DFT results

formula  space group  system  lab value  functional  remark  result
(111)-oriented MgAg₂In surface  Fm3̄m  top layer a half layer of In, then Ag  -  DFT (r2SCAN)  -  In surface-atom displacement along the outward normal, referenced to the slab center -0.12 Å
GaInPAs  Pmm2  0.5 GPa  -  hybrid DFT (HSE06)  -  calculated direct band gap 1.172 eV
Cs₅Ce₂F₁₂  C2/m  -  -  r²SCAN+U  -  plasma frequency 0.16 eV; vF,rms 0.17 ×10⁵ m/s; interconnect figure of merit ρλ 345 ×10⁻¹⁶ Ω m²; plasma frequency along the direction where it is lowest 0.00 eV; maximum plasma frequency 0.28 eV; product of bulk resistivity and mean free path (ρ0λ) along the optimal axis 115 ×10⁻¹⁶ Ω m²
YCoAl₂  Cmcm  -  -  DFT (r2SCAN)  -  density 4.75 g/cm³; energy above the convex hull of competing phases 15 meV per atom; cohesion energy 4.50 eV atom⁻¹; density of states at the Fermi level 0.73 per eV per atom
Tl₂BaSn₂Te₄  C2/m  -1.5% axial strain in the [010] direction  -  DFT (r2SCAN)  doubtful  one-third of the trace of the high-frequency dielectric tensor 12.32; static refractive index n(0) averaged over directions 3.510
beta-trilithium tantalate  -  Ta on the Li site (Ta_Li), Wyckoff site 8f, x = 0.04, y = 0.1, z = 0.13, optimal growth conditions for forming this defect  -  r²SCAN with HSE06 band edges  further charges may be stable  ΔEf(q = +4) with the Fermi energy at the VBM -14.19 eV; ΔEf(q = +3) with the Fermi energy at the VBM -10.15 eV; ΔEf(q = +2) with the Fermi energy at the VBM -6.29 eV; ΔEf(q = +1) with the Fermi energy at the VBM -1.86 eV; ΔEf(q = 0) with the Fermi energy at the VBM 2.75 eV; ΔEf(q = -1) with the Fermi energy at the VBM 7.79 eV
GdYO₂  P6₃/mmc  -  -  DFT (r2SCAN)  -  electric field gradient (EFG) Vzz at gadolinium nuclei -49.1 ×10²¹ V/m²; (Vxx − Vyy)/Vzz at the Gd site 0.01; absolute value of the nuclear quadrupole coupling constant of gadolinium 1508 MHz; highest ν_NQR(Gd) 754 MHz; electric field gradient (EFG) Vzz at yttrium nuclei 10.6 ×10²¹ V/m²; (Vxx − Vyy)/Vzz at the Y site 0.02
Cs3AgI2  P-3m1  (01-14) surface  -  DFT (r2SCAN)  -  surface energy per unit area 0.1 J/m2
Sr2MgPd4Si3  P-4m2  -  -  DFT (r2SCAN)  -  electric field gradient (EFG) Vzz at strontium nuclei 2.18 ×10²¹ V/m²; (Vxx − Vyy)/Vzz at the Sr site 0.73; absolute value of the nuclear quadrupole coupling constant of strontium 16.1 MHz; highest ν_NQR(Sr) 2.56 MHz; electric field gradient (EFG) Vzz at magnesium nuclei 1.08 ×10²¹ V/m²; (Vxx − Vyy)/Vzz at the Mg site 0.00
SnVO4  Cmmm  -  -  r²SCAN+U with independent particles and r²SCAN+U's gap, at long wavelengths  -  long-wavelength birefringence in the independent-particle approximation 0.287; static refractive index in the independent-particle approximation 2.47
L10 MnGa  -  -  -  vdW-DF-cx  -  net magnetization 1.2 μ_B/atom
Ca₂AcRuO₆  Pc  -  -  hybrid DFT (HSE06)  -  calculated smallest valence-to-conduction band separation at the same k-point 2.88 eV
ScTiCoNiAs₂  R3m  -  -  DFT (r2SCAN)  -  bulk modulus B0 149 GPa
ZrIrPtZn  I4̄m2  Mössbauer signal from 193Ir nuclei  -  DFT (r2SCAN)  -  Ir isomer shift δ (vs. Ir metal) 0.20 mm/s
cubic trivanadium silicide  -  -0.75% axial strain in the [111] direction  -  vdW-DF2  -  N(E) within ~0.2 eV of EF 1.636 states/eV per atom; energy difference ΔE with respect to the unstrained lattice 0.290 meV per atom; applied uniaxial stress (σ > 0 for tension) -1.017 GPa
MgZr3Zn4  I4/mmm  -  -  isotropic Eliashberg theory in r²SCAN  -  Tc (isotropic Migdal–Eliashberg) 0.0 K
ordered YGa₀.₅Al₀.₅  P4/mmm  -  -  optB88-vdW  -  N(E) within ~0.2 eV of EF 0.402 states/eV per atom; average vF 4.901 10⁵ m/s
As₂Se₂S  R3m  -  -  DFT (r2SCAN)  -  powder d_eff 267 pm/V; largest nonlinear optical coefficient d with fundamental and second harmonic polarised in the same direction 386 pm/V; Miller coefficient 0.020 pm/V
PrH₂Cl  R3̄m  -  -  r²SCAN+rVV10 shifted to the HSE06 gap  -  ordinary index no at 589 nm (E ⊥ c) 2.41; index of refraction along c at a wavelength of 589 nm 2.11
CaB₄S₇  Pmn2₁  native S interstitial (Sᵢ)  -  r²SCAN with HSE06 band edges  -  FWHM at 300 K of the luminescence from electron capture by a centre of charge +1 0.45 eV
CaCuSbSe3  P21/m  -  -  DFT (r2SCAN)  -  electron effective mass along [010] 0.15 m₀; effective mass of electrons at an angle of 2° to the crystallographic a axis 0.41 m₀; conduction-band effective mass at 2° from the normal to the (001) plane 8.1 m₀
Ac2NiSnO6  P21/c  -  -  r²SCAN+U  -  Ni 3d orbital occupancy per atom 8.2; centre of gravity of the occupied Ni 3d states with respect to the top of the valence band -2.66 eV; Ac 6d orbital occupancy per atom 1.1; centre of gravity of the occupied Ac 6d states with respect to the top of the valence band -2.84 eV; Ac 5f orbital occupancy per atom 0.4; centre of gravity of the occupied Ac 5f states with respect to the top of the valence band -2.55 eV
vanadium antimonate  I4₁md  -  -  DFT (r2SCAN)  -  net magnetization 0.35 T
Rb₂PtPo₂  Immm  -  -  r²SCAN shifted to the HSE06 gap + SOC  -  calculated offset of the absorption onset above the band gap 1.03 eV; direct absorption onset at α = 10 μm⁻¹ 1.87 eV; theoretical maximum power conversion efficiency of a 0.5 μm thick solar cell from direct absorption 5.2 %
BaYBr₅  C2/c  -  -  r²SCAN + SOC  -  VB spin splitting 0.00 meV; α (VB spin splitting) 0.00 eV Å; magnitude of the conduction-band spin splitting 0.00 meV; linear spin-splitting coefficient of the conduction band 0.00 eV Å
HfRh₆Ge₃P  P6̄m2  -  -  DFT (r2SCAN)  -  plasma frequency 3.05 eV; vF,rms 3.31 ×10⁵ m/s; interconnect figure of merit ρλ 18.9 ×10⁻¹⁶ Ω m²; plasma frequency along the direction where it is lowest 2.92 eV; maximum plasma frequency 3.11 eV; product of bulk resistivity and mean free path (ρ0λ) along the optimal axis 17.8 ×10⁻¹⁶ Ω m²
InGeTe  R3̄m  -  -  r²SCAN+rVV10  -  bulk modulus B0 29 GPa
SrMg₂ Laves phase  -  -  volume 31.40 Å³/atom (diffraction)  DFT (r2SCAN)  -  atomic volume 31 Å³ per atom
CaGe3S4  Pm  neutral H interstitial, 32-atom cell, from the pure elements  -  DFT-LDA  doubtful: it includes the strain energy of another functional's geometry  ΔEf 0.8 eV
lutetium oxide hydroxide  P2₁/m  -  -  r²SCAN shifted to the HSE06 gap  -  long-wavelength limit of the optical refractive index n∞ 1.87; electronic contribution to the dielectric constant 3.49; refractive index at 589 nm 1.89; Δn (long-wavelength limit) 0.045; birefringence value (Δn) at λ = 589 nm 0.048; Abbe number Vd 55
rhombohedral lithium metaniobate  R3c  under biaxial strain of -1% in the (112̄0) plane  unstrained LiNbO3 (R-3): highest zone-centre phonon 738 cm⁻¹ (powder, Raman scattering)  DFT (PBEsol)  without LO-TO splitting  highest-frequency Γ mode without LO–TO splitting 881 cm⁻¹
LiSeBr₄  P1̄  -  -  hybrid DFT (HSE06)  -  max abs(m) in Se atomic spheres 0.33 Bohr magnetons